As (R-3m, hexagonal axes, 6 atoms per cell, 4 K, diffraction) by measurement -> unit cell volume 127.8 Å³
MoSCl3 (C2/c, 40 atoms per cell, 293 K, diffraction) by measurement -> unit cell volume 938.5 Å³
Au (Fm-3m, 4 atoms per cell, diffraction) by measurement -> unit cell volume 67.17 Å³
BaCdO2 (Pnma, Z = 4, diffraction) by measurement -> unit cell volume 269.8 Å³
Ba2ScRuO6 (Fm-3m, 40 atoms per cell, powder, combined neutron and synchrotron X-ray Rietveld refinement) by measurement -> unit cell volume 535.6 Å³
CaSe (rock salt, Fm-3m, 8 atoms per cell) by measurement -> unit cell volume 207.9 Å³
Nb3Al (A15, Pm-3n, Z = 2, metastable, argon jet quenched from 1940 C) by measurement -> unit cell volume 139 Å³
Na3AgO2 (Ibam, 24 atoms per cell, diffraction) by measurement -> unit cell volume 352.3 Å³
CuGaSe2 (chalcopyrite, I-42d, 16 atoms per cell) by measurement -> unit cell volume 342.9 Å³
SiH20C6N4 (P-1, Z = 2, 153 K, diffraction) by measurement -> unit cell volume 547.1 Å³
SrY2Si3O10 (P-1, Z = 2, diffraction) by measurement -> unit cell volume 410.4 Å³
C19H18O (C2, 76 atoms per cell, 296 K, diffraction) by measurement -> unit cell volume 726.5 Å³